First-principles data

PBEsol predicts that zinc-blende CSi (strained +0.75% in shear between [110] and [001]) has a frequency of the lowest Γ-point optical mode (negative values denote imaginary frequencies) of 782.4 cm-1, a mean electronic dielectric constant ε∞ of 7.070 and a mean long-wavelength refractive index of 2.659. Experiment gives unstrained CSi (3C (beta, cubic zinc blende), F-43m) an electronic permittivity of 6.49 (visible/NIR optical measurements). Experiment gives unstrained CSi (β, F-43m) a refractive index of 2.63 (at 589 nm). r2SCAN+rVV10 gives amorphous AsSe₄ (remark: a learned potential made the glass) an ion-clamped dielectric constant of 7.90 and an ε_static of 10.6. r2SCAN predicts that Ba₂IrO₆Ta in Fm3̄m has a static relative permittivity of 19.1. r2SCAN+U predicts that MnAs2O6 in P-31m (at 600 K) has a Λ_median of heat-carrying phonons of 13 nm, a median vg (heat carriers) of 3.6 km s⁻¹ and a median relaxation time τ of the heat carriers of 3.8 ps. r2SCAN+U predicts that Sr3Co2AmO8 in P1 has an enthalpy of formation of -2.43 eV per atom. r2SCAN and r2SCAN+rVV10 gives Br₇STa₃ in Cm (remark: signs depend on the cell's orientation) a r33^ion of -0.12 pm/V, a r51^ion of 1.07 pm/V, a r13^ion of 0.84 pm/V, a r31^ion of 0.55 pm/V, a r11^ion of 0.43 pm/V and a r42^ion of 1.29 pm/V. r2SCAN shifted to the HSE06 gap + SOC predicts that Bi₂Ca₂O₂Se₃ in C2/m has a calculated absorption onset relative to the band gap of 0.12 eV, a photon energy at which the direct absorption coefficient reaches 10 μm⁻¹ of 1.70 eV and an ideal PCE at 0.5 μm absorber thickness (direct transitions only) of 27.5 %. r2SCAN predicts that zinc on the silver site in AgBaInMg₂ in I4mm (with 20% zinc) has a lattice parameter a of 4.859 Å, a lattice constant c of 12.01 Å, an average nearest-neighbor distance at the 5-coordinate dopant site of 2.828 Å and a change in cell volume per atom of -0.169 %. r2SCAN predicts that a (210) slab of Mn₃NiSi in P2₁3 has a surface energy γ of 1.88 J/m^2. r2SCAN gives a neutral selenium vacancy in orthorhombic perovskite CuO₃Se (at the Se-rich extreme) a formation energy E_f of 4.56 eV. PBEsol gives K2CdSiS4 in I-42m a conduction-band effective mass of 0.29 m0. optPBE-vdW gives CaPtZn₂ in P4/mmm a frequency of the lowest Γ-point optical mode (negative values denote imaginary frequencies) of -33.50 cm-1. r2SCAN+rVV10 gives CI₂Zr₂ in P3̄m1 a density ρ of 6.49 g/cm^3, a formation energy with respect to competing phases of -1 meV/atom, a cohesion energy of 5.59 eV per atom and an electronic density of states at the Fermi level N(EF) of 0.15 per eV per atom. BEEF-vdW predicts that AgInSrZn₂ in Imm2 (remark: doubtful: it includes the strain energy of another functional's geometry) has an enthalpy of formation of -0.22 eV per atom. r2SCAN predicts that K2Mn3S4 in P2/c has a net magnetization of 0.00 μB/atom. r2SCAN+rVV10 predicts that the (001) surface of MnN2Se2 in C2/m (ending in Se over Mn) has a WF of 5.27 eV. r2SCAN gives the (010) surface of Hf3Ni2Si3 in Cmcm (no spin) a surface energy γ of 2.11 J/m^2. r2SCAN gives Ca₃Cs₄H₁₀ in I4/mmm a conduction-band effective mass of 0.73 m0. r2SCAN gives CrB-type BTa (calculated at 600 K) a Λ_median of heat-carrying phonons of 91 nm, a median vg (heat carriers) of 2.4 km s⁻¹ and a median relaxation time τ of the heat carriers of 35 ps. PBEsol+D3(BJ) predicts that AgAlO₂ in P6₃/mmc has a frequency of the lowest Γ-point optical mode (negative values denote imaginary frequencies) of 47.03 cm-1, a mean electronic dielectric constant ε∞ of 6.057, a mean long-wavelength refractive index of 2.461 and a refractive index difference ne − no of -0.198. HSE06 predicts that Li2BaIrBr8 in P2/m has a largest absolute integrated magnetization in any Ir atomic sphere of 0.53 Bohr magnetons. r2SCAN gives Al₁₈Mg₃Ti₂ in Fd3̄m (remark: metallic, and in good metals electrons carry most of the heat) a bulk modulus divided by modulus of rigidity of 1.56, a vl of 7.64 km s⁻¹, a transverse sound velocity of 4.49 km s⁻¹, an average sound velocity of 4.98 km s⁻¹, a Debye temperature θD of 575 K and a κL,min of 1.4 W/m·K. r2SCAN predicts that ThFe2Si2 in I4/mmm has a mean atoms-in-molecules (AIM) charge on Th of 1.75 e, a mean atoms-in-molecules (AIM) charge on Fe of -0.12 e and a mean atoms-in-molecules (AIM) charge on Si of -0.76 e. r2SCAN+rVV10 with HSE06 band edges gives lead sulfide (100) on top of lead selenide (100) a hole barrier from PbS into PbSe of -0.03 eV.